Task: estimate the DFT-r2SCAN result for Nb5TcSi2 [I4/mcm].
Answer: volume 16.6 Å³/atom

Q: What does r²SCAN+rVV10 give for Ti3AlN [Pm-3m]?
A: The volume is 13.8 Å³/atom.

Q: What does BLYP give for rutile IrO$_2$ (+2.4% equibiaxial strain in (001))?
A: The volume is 11.8 Å³/atom.
Measurements on unstrained IrO2 (P42/mnm) find a volume of 10.68 Å³/atom (diffraction).

Task: estimate the r²SCAN+rVV10 result for Rb2UO4 [I4/mmm].
Answer: volume 18.6 Å³/atom

Task: estimate the r²SCAN+rVV10 result for Cs$_2$SnI$_4$Br$_2$ [I4/mmm, no. 139].
Answer: volume 40.8 Å³/atom

Task: estimate the DFT-PBEsol result for rock-salt ScP.
Answer: volume 18.1 Å³/atom
Experiment gives it a volume of 18.74 Å³/atom (diffraction).

Q: What does DFT-PBE give for face-centered cubic Ir?
A: The volume is 14.5 Å³/atom.
Experimentally, it has a volume of 14.15 Å³/atom (diffraction).

Task: estimate the DFT-PBE result for GaBNP [P3m1, no. 156] (+1.2% equibiaxial strain in (0001)).
Answer: volume 12.4 Å³/atom

Q: What does DFT-PBEsol give for Ca$_2$ZnN$_2$ [I4/mmm, no. 139] (+0.8% equibiaxial strain in (001))?
A: The volume is 15.9 Å³/atom.
Experimentally, unstrained Ca2ZnN2 (I4/mmm) has a volume of 16.26 Å³/atom (diffraction).

Task: estimate the DFT-r2SCAN result for CsTl(NO$_3$)$_2$ [Pmm2, no. 25].
Answer: volume 16.6 Å³/atom

Q: What does DFT-r2SCAN give for YTa$_3$Os$_2$ [P4/mmm, no. 123]?
A: The volume is 17.9 Å³/atom.

Task: estimate the DFT-PBE result for SbOF [P2/c, no. 13].
Answer: volume 18.2 Å³/atom
Experimentally, SbOF (Pnma) has a volume of 16.62 Å³/atom (diffraction).